{"formula": "Cu5TlSe3 (P42/mnm, 36 atoms per cell, Cu-deficient)", "source": "measured", "unit cell volume [Å³]": 660}
{"formula": "ZnCr2O4 (spinel, Fd-3m, 56 atoms per cell)", "source": "measured", "unit cell volume [Å³]": 576}
{"formula": "BaFe2As2 (tetragonal ThCr2Si2-type, I4/mmm, 10 atoms per cell, powder, 297 K, X-ray diffraction)", "source": "measured", "unit cell volume [Å³]": 204}
{"formula": "Co2ZrSn (L2_1, Fm-3m, 16 atoms per cell)", "source": "measured", "unit cell volume [Å³]": 244}
{"formula": "TlInTe2 (tetragonal TlSe-type (B37), I4/mcm, Z = 4, powder, X-ray diffraction)", "source": "measured", "unit cell volume [Å³]": 517}
{"formula": "LaCoO3 (perovskite, R-3c, hexagonal axes, Z = 6)", "source": "measured", "unit cell volume [Å³]": 336}
{"formula": "Ba2CaSi4B2O14 (I-42m, 92 atoms per cell, diffraction)", "source": "measured", "unit cell volume [Å³]": 1240}
{"formula": "AlPH11C4NO4F (P-1, 46 atoms per cell, 293 K, diffraction)", "source": "measured", "unit cell volume [Å³]": 444}
{"formula": "W2B (CuAl2 type (C16), I4/mcm, 12 atoms per cell)", "source": "measured", "unit cell volume [Å³]": 146}
{"formula": "CrSi (cubic T^4_1, P213, 8 atoms per cell, powder, XRD)", "source": "measured", "unit cell volume [Å³]": 98}
{"formula": "CuCrO2 (delafossite 3R, R-3m, hexagonal axes, Z = 3, ceramic, 300 K, hexagonal setting, powder XRD)", "source": "measured", "unit cell volume [Å³]": 131}
{"formula": "IrNb3 (A15, Pm-3n, 8 atoms per cell)", "source": "measured", "unit cell volume [Å³]": 136}
{"formula": "CrSb (NiAs type, P63/mmc, Z = 2)", "source": "measured", "unit cell volume [Å³]": 80}
{"formula": "Ga2S3 (Cc, 20 atoms per cell, 294 K, diffraction)", "source": "measured", "unit cell volume [Å³]": 427}
{"formula": "Ag3SI (Pm-3m, 5 atoms per cell, diffraction)", "source": "measured", "unit cell volume [Å³]": 117}
{"formula": "CoAl (CsCl type, Pm-3m, Z = 1)", "source": "measured", "unit cell volume [Å³]": 23}
{"formula": "K2Cu2S3O12 (P212121, 76 atoms per cell, 293 K, diffraction)", "source": "measured", "unit cell volume [Å³]": 1070}
{"formula": "LaCu3Cr4O12 (Im-3, Z = 2, 5 K, neutron powder diffraction)", "source": "measured", "unit cell volume [Å³]": 391}
{"formula": "WC (hexagonal, P-6m2, Z = 1)", "source": "measured", "unit cell volume [Å³]": 21}
{"formula": "Al2O3 (R-3c, hexagonal axes, Z = 6)", "source": "measured", "unit cell volume [Å³]": 253}
{"formula": "BaTi2As2O (P4/mmm, Z = 1, powder)", "source": "measured", "unit cell volume [Å³]": 119}
{"formula": "PuPb3 (Pm-3m, Z = 1, diffraction)", "source": "measured", "unit cell volume [Å³]": 111}
{"formula": "LaAuSb2 (tetragonal ZrCuSi2 type, P4/nmm, 8 atoms per cell, powder XRD)", "source": "measured", "unit cell volume [Å³]": 206}
{"formula": "K2GeF6 (J1_13 type, P-3m1, Z = 1)", "source": "measured", "unit cell volume [Å³]": 128}
{"formula": "BaZnSn (P63/mmc, 6 atoms per cell, diffraction)", "source": "measured", "unit cell volume [Å³]": 188}
{"formula": "Cu3BiSe2ClO8 (Pmmn, Z = 2, diffraction)", "source": "measured", "unit cell volume [Å³]": 442}
{"formula": "SrCo2Ge2 (I4/mmm, 10 atoms per cell, polycrystal, powder X-ray diffraction)", "source": "measured", "unit cell volume [Å³]": 177}
{"formula": "Na6Mg2(CO3)4(SO4) (tychite, Fd-3, 232 atoms per cell)", "source": "measured", "unit cell volume [Å³]": 2700}
{"formula": "Ti2CdC (MAX phase, P63/mmc, 8 atoms per cell)", "source": "measured", "unit cell volume [Å³]": 120}
{"formula": "CsNpS2O8 (P21/c, Z = 4, 296 K, diffraction)", "source": "measured", "unit cell volume [Å³]": 734}
{"formula": "Cu2C3N4H5SCl (C2/c, Z = 8, 296 K, diffraction)", "source": "measured", "unit cell volume [Å³]": 1590}
{"formula": "Ca2MgSi2O7 (akermanite, P-421m, 24 atoms per cell, synthetic)", "source": "measured", "unit cell volume [Å³]": 307}